DFT results

crystal	space group	system	method	remark	result	observed
K2VBr5	C2	-	r2SCAN+U+rVV10 shifted to the HSE06 gap	-	index of refraction for 589 nm light polarized perpendicular to the bc-plane 1.74; refractive index at 589 nm for light polarized along b 1.78; refractive index along the c axis at 589 nm 1.78	-
SnPtS3Se	Cm	ε_[001] = +2%, uniaxial	HSE06+D3(BJ)	-	atomic volume 20.8 Å³ per atom	-
SrLaAgTeSe2	Cmcm	-	r2SCAN and r2SCAN+rVV10	-	clamped-ion dielectric permittivity ε(∞) 6.50; phonon contribution to the static permittivity 7.86; n 2.55; birefringence δ 0.172; sub-bandgap reflectance 0.191; electronic contribution to the polarizability 27.7 Å³ per formula unit	-
Ag2HgSiSe4	I-42m	-	r²SCAN	-	atomic volume 25.9 Å³ per atom	-
NiSO4·H2O	C2/c	-	r2SCAN+U	-	pressure shift rate of the highest-frequency vibrational mode -9.3 cm-1/GPa; γi of the highest-frequency mode -0.18; minimum Grüneisen coefficient of vibrational modes with wavenumbers of at least 50 cm-1 -3.4; bulk modulus (K) 63 GPa	bulk modulus 63.4 GPa (single crystal, single-crystal XRD in a diamond-anvil cell to 2.3 GPa)
MgAg4Au	C2/m	-	r²SCAN	-	real permittivity ε′ at 633 nm -17; imaginary part of the dielectric function at 633 nm 3.6	-
LaZrNi2P2	P-3m1	-	r²SCAN	-	atomic volume 16.9 Å³ per atom	-
BaNiIr2	R3m	-	PBEsol+DMFT at 600 K with a fixed double counting, paramagnetic	-	Eg (DMFT, paramagnetic) 0.0 eV; m*/m_band (DMFT) 1.22; Sommerfeld coefficient γ per formula unit from DMFT 24.4 mJ/(mol K²); largest equal-time local moment along one axis in DMFT 1.01 Bohr magnetons; maximum persistent local moment μ_loc (one Cartesian component, paramagnetic DMFT) 0.22 Bohr magnetons	-
SbI3Cl8	P-1	-	MS2	-	electron effective mass m* 2.13 m₀	-
Rb3LiPu2Se6	C2/m	-	r2SCAN+rVV10	-	E_coh per atom 3.86 eV/atom; calculated density 5.60 g/cm3; heat of formation with spin-orbit effects included -1.577 eV/atom	-
Zr2TiNi4P4	Pm	-	r²SCAN	-	real permittivity ε′ at 633 nm 5.7; imaginary part of the dielectric function at 633 nm 20	-
Ti5InBi2	I4/mcm	-	r²SCAN	-	DOS at the Fermi level (SOC included) 0.83 per eV per atom	-
Ba3MgGeN4	Pnna	-	r²SCAN	-	rms displacement of Ge along the a axis at 298 K 0.075 Å; rms displacement of Ge along the b axis at 298 K 0.071 Å; 298 K rms displacement ⟨u_c²⟩^(1/2) of germanium atoms 0.079 Å; rms displacement of N along the a axis at 298 K 0.106 Å; rms displacement of N along the b axis at 298 K 0.086 Å; 298 K rms displacement ⟨u_c²⟩^(1/2) of nitrogen atoms 0.107 Å	-
YNi2C2	Pm	-	r²SCAN	-	formation energy -0.28 eV/atom	-
Ca2NiRh4B4	Fmmm	-	r2SCAN, quasi-harmonic to first order	-	average linear CTE at 300 K (r2SCAN) 8.4 10⁻⁶/K; r²SCAN mean coefficient of linear thermal expansion (CLTE) between 300 and 1000 K 9.7 10⁻⁶/K; average Grüneisen parameter at 300 K (r2SCAN) 1.48; constant-volume thermal pressure coefficient at 300 K from the r2SCAN functional 3.87 MPa/K	-
RaMg2RuH8	P42/mmc	-	r²SCAN	-	formation energy -0.49 eV/atom	-
Mg4P6N12Se	I-43m	mobile holes (h⁺)	r2SCAN with spin–orbit coupling	The holes are so heavy that they may hop rather than move in bands, which the calculation assumes	S (300 K, doping 1e+18 cm⁻³) 802 uV/K; S (300 K, doping 1e+19 cm⁻³) 603 uV/K; S (300 K, doping 1e+20 cm⁻³) 406 uV/K; S (300 K, doping 1e+21 cm⁻³) 218 uV/K	-
MgMn2O4	I41/amd	(001) surface	r²SCAN	-	E_surf 0.92 J m-2	-
Cr4Si	R-3m	-	r²SCAN	-	formation energy -0.09 eV/atom	-
YNiSi2	Amm2	-	PET-OMat-S (machine-learned potential)	-	atomic volume 19.1 Å³ per atom	-
La2Fe3CoSi4	P-4m2	-	r²SCAN	-	Co 3d orbital occupancy per atom 7.9; centroid of the occupied Co 3d PDOS (EF = 0) -2.12 eV; Si 3p orbital occupancy per atom 3.1; centroid of the occupied Si 3p PDOS (EF = 0) -3.05 eV	-
chalcopyrite copper indium telluride (110) on tetragonal copper gallium telluride (110)	-	-	r2SCAN+rVV10	this method missed its lab check	conduction band offset Ec(film) − Ec(substrate) -0.36 eV	-
SrLa3Ge8	P-4m2	-	r²SCAN	-	calculated density 6.14 g/cm3	-
AlCrS3	Cmc2_1	-	r2SCAN+rVV10 and PBEsol+U	-	max. longitudinal piezo coefficient e 0.11 C m⁻²; absolute value of the hydrostatic piezoelectric charge coefficient 0.7 pC/N; maximum thickness-mode electromechanical coupling coefficient k_t² 0.2 %; highest transverse thin-film piezoelectric coefficient e31,f 0.23 C m⁻²; energy-harvesting figure of merit FOM_max 0.8 GPa	-